DFT results

Compound  Symmetry  Case  Theory  Calculated bandgap energy [eV]  observed
GaTlNH  No. 156  -  HSE06+D3  0.00  -
O3-NaRhO2  R-3m  -  GW (G0W0 from r2SCAN)  2.98  band gap 1.8 eV (298 K, UV-vis diffuse reflectance)
LaICl₃  No. 11  -  DD-r2SCANH with spin-orbit coupling  2.90  -
BiAgTeBr₂  No. 63  -  HSE06 hybrid DFT  1.66  -
TiZrSi  No. 62  -  r2SCAN meta-GGA  0.00  -
KLi2PS4  I-42m  -  r2SCAN meta-GGA  2.81  -
CaAl2Si2-type Cd₂BaAs₂  -  -  GLLB-SC  0.79  band gap 0.73 eV (powder, photoluminescence)
CsV2SbO8  P21/c  -  HSE06 hybrid DFT  4.45  -
MgCN2  I-42d  -  r2SCAN+rVV10  4.32  -
VSbO₄ (vanadium antimonate)  No. 52  -  HSE06 hybrid DFT  2.38  -
AgBr (silver monobromide)  No. 156  -  HSE06 hybrid DFT  2.05  AgBr (Fm-3m): band gap 2.71 eV (single crystal, indirect, cryogenic temperature)
ZrSiO₄ (zirconium(IV) silicate)  No. 125  [100]–[001] shear strain: +4.5%  r2SCAN meta-GGA  3.83  unstrained ZrSiO4 (phase not stated): band gap 6.5 eV (approximate)
NaNO₃ (nitrate of soda)  No. 160  -  HSE06 hybrid DFT  4.67  -
Sn2Pb5Si  P3m1  -  RPBE  0.00  -
Sr₂GaTaO₆ (strontium gallium tantalate)  No. 87  -  HSE06 hybrid DFT  5.69  -
AlAg₂IO₆  No. 146  -  HSE06 hybrid DFT  2.04  -